RhMg3Y in P2_1/m by r2SCAN => elastic constant (C46) -3.1 GPa
Ga3In in P6_3/mmc by r2SCAN => permittivity at 633 nm (ε1) -56, permittivity at 633 nm (ε2) 15
Ni(111) on an Al-terminated Nb2AlC(0001) (211 MAX structure) substrate by r²SCAN+rVV10 (remark: this method failed its lab check) => work of separation 4.43 J/m², work of adhesion (at most twice the metal's surface energy) 4.43 J/m², contact angle 37 degrees
Fe3Pt in P4/mmm by PBEsol => formation energy -0.04 eV per atom
CuZn2MnSe4 in I-42m by r2SCAN => plasma frequency 2.37 eV, rms Fermi velocity 3.70 ×10⁵ m/s, resistivity times mean free path 35.8 ×10⁻¹⁶ Ω m², lowest plasma frequency 1.90 eV, highest plasma frequency 2.58 eV, resistivity times mean free path along best axis 30.8 ×10⁻¹⁶ Ω m²
Rh2CoSe4(001) slab in C2/m, terminated by a half layer of Rh, with Se beneath by r2SCAN => work function 5.22 eV
Ge3TeSe2 in P3m1 by GW (G0W0 from r²SCAN) => calculated band gap 0.69 eV
InPd14Hf in P4/mmm by r2SCAN => interband ε2 (0.5 eV) 73, interband ε2 (0.75 eV) 59, interband ε2 (1 eV) 46, interband ε2 (1.25 eV) 33, interband ε2 (1.5 eV) 28, interband ε2 (2 eV) 19
IrCoP(111) slab in F-43m, Ir-terminated, with P beneath and, on the other side, Co-terminated, with P beneath by r2SCAN => mean surface energy 2.03 J/m², mean tensile surface stress averaged over directions 2.0 N/m
AgNa3S2 in Ibam, at a temperature of 300 K by r2SCAN => frequency below which heat is carried (50%) 39 cm-1, frequency below which heat is carried (90%) 160 cm-1
Tl2Rh3S2 in R-3m by r2SCAN => reflectance (450 nm) 35 %, reflectance (550 nm) 48 %, reflectance (633 nm) 53 %, reflectance (650 nm) 55 %
KAgPuTe3 in Cmcm by r²SCAN+rVV10 => sizes of spin moments (with spin-orbit coupling, Pu) 4.37 μB
SrNi2Ge in P63/mmc by r2SCAN => net magnetic moment 0.00 μB per atom
In2VBr6 in R3 by r²SCAN+U+rVV10 => net magnetic moment 0.00 μB per atom
beta′-AgMg by SCAN => formation energy -0.28 eV per atom [observed: formation enthalpy = -36.9 kJ/mol (at 273 K, by solution calorimetry)]
Ga2CaSrN2 in P4mm by r2SCAN => plasma frequency 3.66 eV, rms Fermi velocity 7.26 ×10⁵ m/s, resistivity times mean free path 28.7 ×10⁻¹⁶ Ω m², lowest plasma frequency 1.95 eV, highest plasma frequency 4.26 eV, resistivity times mean free path along best axis 22.1 ×10⁻¹⁶ Ω m²
Al6CoRh2Ru3 in Immm by HSE03 => calculated band gap 0.00 eV
Rb3UNp3S8 in R-3m by r²SCAN+rVV10 => electrons per atom (filled shells, Rb 4p) 6.0, band centre from the valence band top (filled shells, Rb 4p) -11.88 eV, electrons per atom (filled shells, U 6d) 2.3, electrons per atom (filled shells, U 5f) 2.9, band centre from the valence band top (filled shells, U 5f) -0.98 eV, electrons per atom (filled shells, Np 6d) 1.9
C11H11FN2OS in P-1 by HSE06 => calculated least direct gap 4.18 eV, calculated band gap with spin-orbit coupling 4.13 eV
Sr2Na4SiP4 in Cc by r²SCAN shifted to the HSE06 gap => refractive index at 589 nm (at 28° from a) 2.85, refractive index at 589 nm (at 28° from c) 2.89, refractive index at 589 nm (along b) 2.95
Fe5Co3CaSr7O24 in Cm by HSE06 => calculated gap of one spin 1.69 eV
PaAgNa2S4 in P2/m by HSE06 => calculated band gap 1.74 eV
Ag8Zn2Ga in C2/m by r2SCAN => net magnetic moment 0.00 μB per atom
strontium gallium tantalate in C2/m, lattice parameters set to Sr2InTaO6 values by PBEsol => mean distance to the nearest neighbour 2.151 Å, mean distance from the Ga site to its 6 nearest neighbours 2.059 Å